- MgZrPdAu (F-43m): DFT (r2SCAN) (remark: metallic, and in good metals electrons carry most of the heat) bulk over shear modulus 4.14, longitudinal sound speed 4.22 km/s, transverse sound speed 1.80 km/s, mean sound speed 2.04 km/s, Debye temperature 231 K, minimum lattice thermal conductivity 0.63 W/(m K)
- Cu1.5Ag1.5AsS4 (Pmn2_1), random mixed crystal: DFT (r2SCAN) energy of formation -0.20 eV per atom
- ordered In0.5Ga0.5F3 (R-3): DFT (r2SCAN) volume 13.0 Å³ per atom
- MgOsH8 (I-4): DFT (r2SCAN) volume 7.8 Å³ per atom
- La5CuBi3 (P63/mcm), La migration by the interstitial mechanism, path: the easiest: r²SCAN+rVV10 on a learned potential's paths migration barrier 0.65 eV
- CaEu2I6 (P-31m): r²SCAN+rVV10 mean Bader basin volume (Ca) 15.0 Å³, mean Bader basin volume (Eu) 22.1 Å³, mean Bader basin volume (I) 53.7 Å³
- MoNiSn (P6_3/mmc), same cell size and shape as NbNiSn: DFT (r2SCAN) calculated band gap 0.00 eV
- Mg3BN3 (P4/mmm), negative charge carriers (e⁻): r²SCAN + SOC (remark: The undoped crystal's own electrons and holes change the coefficient by 10 μV/K or more up to 10¹⁸ per cm³ at 600 K and up to 10¹⁹ at 900 K, and the second set's often at heavier doping and lower temperature too. Those values hang on the gap, and on giving electrons and holes the same relaxation time. r2SCAN usually makes a gap too narrow. HSE06 gives these bands a gap of 1.26 eV) Seebeck coefficient at 300 K (doping 1e+18 per cm³) -349 μV/K, Seebeck coefficient at 300 K (doping 1e+19 per cm³) -165 μV/K, Seebeck coefficient at 300 K (doping 1e+20 per cm³) -49 μV/K
- La2Rh5GaB2 (P4/mbm): DFT (r2SCAN) mean Bader basin volume (La) 17.5 Å³, mean Bader basin volume (Rh) 17.0 Å³, mean Bader basin volume (Ga) 15.5 Å³, mean Bader basin volume (B) 8.2 Å³
- amorphous Zn57Mg17Ga16In10 oxide: r²SCAN with HSE06's shift (remark: a learned potential made the glass) refractive index at 633 nm 1.974
- ScZr3C2Te2 (P3m1): DFT (r2SCAN) plasma frequency 2.93 eV, rms Fermi velocity 4.14 ×10⁵ m/s, resistivity times mean free path 24.9 ×10⁻¹⁶ Ω m², lowest plasma frequency 1.78 eV, highest plasma frequency 3.36 eV, resistivity times mean free path along best axis 19.6 ×10⁻¹⁶ Ω m²
- NpOF (Pmmn): DFT (r2SCAN) volume 15.4 Å³ per atom
- Nb2Rh3Pt (Cmmm): DFT (r2SCAN) interband ε2 (3 eV) 30, interband ε2 (5 eV) 9.8
- In2TeS4 (P4_2/mcm): DFT (r2SCAN) net moment 0.00 μB per atom
- WOF3 (P212121): r²SCAN+U bulk over shear modulus 1.39, longitudinal sound speed 3.34 km/s, transverse sound speed 2.03 km/s, mean sound speed 2.24 km/s, Debye temperature 283 K, minimum lattice thermal conductivity 0.74 W/(m K)
- A15 Mo3Ga (Pm-3n): DFT (r2SCAN) permittivity at 633 nm (ε1) 5.7, permittivity at 633 nm (ε2) 32
- BaCa2Zr2O7 (Imm2): DFT (r2SCAN) energy above hull 105 meV/atom, cohesive energy 6.55 eV/atom, density 4.85 g/cm³
- AgAu3Zn8 (Fmmm): DFT (r2SCAN) interband ε2 (0.5 eV) 59, interband ε2 (0.75 eV) 36, interband ε2 (1 eV) 27, interband ε2 (1.25 eV) 22, interband ε2 (1.5 eV) 16, interband ε2 (2 eV) 13
- Ba2IrO4 (I4/mmm), under biaxial strain of +0.8% in the (100) plane: DFT-PBEsol volume 15.1 Å³ per atom
- LuNiGe3 (Cmmm): DFT (r2SCAN) absorption of a small sphere in water (400 to 700 nm) 13 μm²/μm³, absorption of a small sphere in water (700 to 1350 nm) 4.1 μm²/μm³
- Ag4RhNi (I422): DFT-PBEsol lowest optical phonon at the zone centre (negative if imaginary) 65.05 cm⁻¹
- Ca(OH)2 (P-3m1): r²SCAN+rVV10 volume 10.5 Å³ per atom [expt.: volume = 10.96 Å³/atom (diffraction)]
- Li2ZnGeBr6 (P1): r²SCAN+rVV10 energy above hull 27 meV/atom, cohesive energy 2.93 eV/atom, density 3.93 g/cm³
- TaWIr3Co3 (Amm2), at a pressure of 20 GPa: PET-OMat-S (machine-learned potential) volume 12.8 Å³ per atom